DFT (r2SCAN) run on V5Ru6Zn (Cmmm, orthorhombic) finished: E_above_hull = 14 meV atom⁻¹, cohesive energy = 5.56 eV/atom, N(EF) = 0.70 per eV per atom, γ_band = 19.9 mJ/(mol K²), density = 9.63 g/cm3
r2SCAN+U run on ZnNi9O10 (P-1, triclinic) finished: constant-volume heat capacity (Cv, 50 K) = 34 J/(mol K), constant-volume heat capacity (Cv, 100 K) = 148 J/(mol K), constant-volume heat capacity (Cv, 200 K) = 326 J/(mol K), constant-volume heat capacity (Cv, 298 K) = 404 J/(mol K), constant-volume heat capacity (Cv, 600 K) = 472 J/(mol K), constant-volume heat capacity (Cv, 1000 K) = 488 J/(mol K)
DFT (r2SCAN) run on KHSeO3 (P-1, triclinic) finished: constant-volume heat capacity (Cv, 50 K) = 33.0 J/(mol K), constant-volume heat capacity (Cv, 100 K) = 61.8 J/(mol K), constant-volume heat capacity (Cv, 200 K) = 89.4 J/(mol K), constant-volume heat capacity (Cv, 298 K) = 105.0 J/(mol K), constant-volume heat capacity (Cv, 600 K) = 127.8 J/(mol K), constant-volume heat capacity (Cv, 1000 K) = 137.4 J/(mol K)
PBEsol+DMFT run on Co5Al (P4/mmm) finished: γ = 73.26 mJ/(mol K²)
r2SCAN+U run on Ca2FeTaO6 (P2_1/c, monoclinic) finished: lattice vibrational entropy at 50 K = 9 J/(mol K), lattice vibrational entropy at 100 K = 43 J/(mol K), lattice vibrational entropy at 200 K = 126 J/(mol K), lattice vibrational entropy at 298 K = 197 J/(mol K), lattice vibrational entropy at 600 K = 349 J/(mol K), lattice vibrational entropy at 1000 K = 471 J/(mol K)
PBEsol+DMFT run on Zr2MoGe2Si4 (C2, monoclinic), external pressure of 6 GPa finished: γ = 5.247 mJ/(mol K²)
DFT (r2SCAN) run on ScHf2Co (Cmcm, orthorhombic) finished: E_above_hull = 124 meV atom⁻¹, cohesive energy = 5.45 eV/atom, N(EF) = 0.98 per eV per atom, γ_band = 9.28 mJ/(mol K²), density = 9.77 g/cm3, formation energy E_f calculated with spin–orbit coupling (SOC) = -0.093 eV/atom
r2SCAN+rVV10 run on SrCa2BiN (P4/mmm, tetragonal) finished: lattice vibrational entropy at 50 K = 22.5 J/(mol K), lattice vibrational entropy at 100 K = 63.5 J/(mol K), lattice vibrational entropy at 200 K = 128.0 J/(mol K), lattice vibrational entropy at 298 K = 172.5 J/(mol K), lattice vibrational entropy at 600 K = 256.0 J/(mol K), lattice vibrational entropy at 1000 K = 319.0 J/(mol K)
DFT (r2SCAN) run on AlNb(PO4)2(SO4) (Cc, monoclinic) finished: lattice vibrational entropy at 50 K = 20 J/(mol K), lattice vibrational entropy at 100 K = 66 J/(mol K), lattice vibrational entropy at 200 K = 170 J/(mol K), lattice vibrational entropy at 298 K = 262 J/(mol K), lattice vibrational entropy at 600 K = 483 J/(mol K), lattice vibrational entropy at 1000 K = 677 J/(mol K)
DFT (r2SCAN) run on Co3Ni4Pd (C2/m, monoclinic) finished: E_above_hull = 47 meV atom⁻¹, cohesive energy = 4.59 eV/atom, N(EF) = 0.85 per eV per atom, γ_band = 16.00 mJ/(mol K²), density = 9.57 g/cm3
DFT (r2SCAN) run on Hf6RuGa2 (P-62m, hexagonal) finished: E_above_hull = 69 meV atom⁻¹, cohesive energy = 6.01 eV/atom, N(EF) = 0.92 per eV per atom, γ_band = 19.53 mJ/(mol K²), density = 12.37 g/cm3, formation energy E_f calculated with spin–orbit coupling (SOC) = -0.437 eV/atom
PBEsol+DMFT run on TaRuPt4 (F-43m, cubic), cell parameters taken from TaRuNi4 finished: γ = 15.768 mJ/(mol K²)
DFT (r2SCAN) run on CaMg2Ga (P4/nmm, tetragonal) finished: E_above_hull = 41 meV atom⁻¹, cohesive energy = 2.35 eV/atom, N(EF) = 0.40 per eV per atom, γ_band = 3.76 mJ/(mol K²), density = 2.66 g/cm3
r2SCAN+rVV10 run on CaBi2F12 (P-1, triclinic) finished: constant-volume heat capacity (Cv, 50 K) = 93 J/(mol K), constant-volume heat capacity (Cv, 100 K) = 180 J/(mol K), constant-volume heat capacity (Cv, 200 K) = 272 J/(mol K), constant-volume heat capacity (Cv, 298 K) = 315 J/(mol K), constant-volume heat capacity (Cv, 600 K) = 357 J/(mol K), constant-volume heat capacity (Cv, 1000 K) = 368 J/(mol K)
DFT (r2SCAN) run on ordered AgIn1.5Ga4.5 (Immm, orthorhombic) finished: E_above_hull = 86 meV atom⁻¹, cohesive energy = 2.69 eV/atom, N(EF) = 0.33 per eV per atom, γ_band = 5.46 mJ/(mol K²), density = 7.11 g/cm3
PBEsol+DMFT at 600 K with a fixed double counting run on Cu2TiTe3 (C2/m, monoclinic) finished: magnetic-ion contribution to the states at the poorer edge of the DMFT gap (0 if there is no gap or a wide band sets it) = 0.00 %, electronic heat capacity coefficient by DMFT = 1.698 mJ/(mol K²)
DFT (r2SCAN) run on SrPd2GaAl (P4/nmm, tetragonal) finished: E_above_hull = 36 meV atom⁻¹, cohesive energy = 4.05 eV/atom, N(EF) = 0.57 per eV per atom, γ_band = 6.65 mJ/(mol K²), density = 6.61 g/cm3
PBEsol+DMFT run on LaIrPd (Imma), +1.5% biaxial strain in the (001) plane finished: γ = 4.113 mJ/(mol K²)
DFT (r2SCAN) run on K2TiF6 (P-3m1, trigonal) finished: constant-volume heat capacity (Cv, 50 K) = 57.6 J/(mol K), constant-volume heat capacity (Cv, 100 K) = 113.4 J/(mol K), constant-volume heat capacity (Cv, 200 K) = 168.3 J/(mol K), constant-volume heat capacity (Cv, 298 K) = 191.7 J/(mol K), constant-volume heat capacity (Cv, 600 K) = 215.1 J/(mol K), constant-volume heat capacity (Cv, 1000 K) = 220.5 J/(mol K)
PBEsol+DMFT run on MgNiPd2 (P4/mmm) finished: γ = 35.288 mJ/(mol K²)
DFT (r2SCAN) run on Ga2Al3Sb5 (C2) finished: lowest zone-centre optic mode frequency (negative when imaginary) = 73.94 1/cm, average linear thermal expansion coefficient at 300 K = 5.259 ppm/K, Grüneisen constant γ at 300 K = 0.663, constant-pressure heat capacity at 300 K = 231.9 J/(mol K), third-law entropy at 298.15 K = 343.6 J/(mol K)
DFT (r2SCAN) run on Hf2TiNi2 (Immm) finished: E_above_hull = 73 meV atom⁻¹, cohesive energy = 5.67 eV/atom, N(EF) = 0.97 per eV per atom, γ_band = 11.40 mJ/(mol K²), density = 10.57 g/cm3, formation energy E_f calculated with spin–orbit coupling (SOC) = -0.333 eV/atom
a learned potential, harmonic, at constant volume, on a structure that the potential relaxed and DFT didn't run on KMgAsO4 (P63) finished: constant-volume heat capacity CV at 298 K (MLIP, harmonic approximation) = 128.8 J/(mol K)
DFT (r2SCAN) run on YNiSb (F-43m, cubic) finished: equilibrium volume at 300 K = 21.37 Å3/atom, ρ(300 K) = 6.98 g/cm3, static bulk modulus B0 = 98 GPa, inverse compressibility at 0 K = 97 GPa, inverse compressibility at 300 K = 94 GPa, constant-pressure heat capacity at 300 K = 72.6 J/(mol K) [experimental value: volume = 20.96 Å³/atom (diffraction)]
DFT (r2SCAN) run on Sr2NiO4 (Fd-3m, cubic) finished: E_above_hull = 452 meV atom⁻¹, cohesive energy = 4.59 eV/atom, N(EF) = 0.46 per eV per atom, γ_band = 7.63 mJ/(mol K²), density = 4.64 g/cm3
DFT (r2SCAN) run on YMg2Zn9 (R-3m) finished: E_above_hull = 11 meV atom⁻¹, cohesive energy = 1.98 eV/atom, N(EF) = 0.34 per eV per atom, γ_band = 9.7 mJ/(mol K²), density = 6.17 g/cm3
DFT (r2SCAN) run on Li2Sr6Cd (Fmmm, orthorhombic) finished: E_above_hull = 12 meV atom⁻¹, cohesive energy = 1.74 eV/atom, N(EF) = 0.86 per eV per atom, γ_band = 18.18 mJ/(mol K²), density = 2.80 g/cm3
r2SCAN+rVV10, harmonic run on Sb2Te2S (R-3m, rhombohedral), element: Sb finished: ω_upper/ω_lower of the lowest phonon gap (r2SCAN, 1 if none) = 1, DFT-r2SCAN zero point energy = 19.5 meV atom⁻¹, lattice vibrational entropy (r2SCAN, T = 298 K) = 226.0 J/(mol K), centroid of the Sb-projected phonon DOS calculated with r2SCAN = 93 1/cm, antimony mean force constant ⟨F⟩ calculated with r2SCAN = 78 N/m, 1D u_rms(Sb) at 0 K (r2SCAN) = 0.044 Å [experimental value: standard entropy = 200.2 J/(mol K) (298 K, EMF of concentration cells)]
DFT (r2SCAN) run on ordered Sr2Mg0.5Zn0.5 (P4/mmm, tetragonal) finished: E_above_hull = 25 meV atom⁻¹, cohesive energy = 1.80 eV/atom, N(EF) = 0.92 per eV per atom, γ_band = 6.51 mJ/(mol K²), density = 3.02 g/cm3
DFT (r2SCAN) run on Yb7Ni4InGe12 (P4/m, tetragonal) finished: E_above_hull = 13 meV atom⁻¹, cohesive energy = 4.05 eV/atom, N(EF) = 0.87 per eV per atom, γ_band = 49.0 mJ/(mol K²), density = 9.03 g/cm3, formation energy E_f calculated with spin–orbit coupling (SOC) = -0.662 eV/atom
DFT (r2SCAN) run on amorphous P25Ta75 (remark: a learned potential made the glass) finished: N(EF) = 0.54 per eV per atom, γ_bare = 1.6 ×10⁻⁴ k_B/K per atom
PBEsol+DMFT run on AgNi4Sn (F-43m, cubic) finished: γ = 26.868 mJ/(mol K²)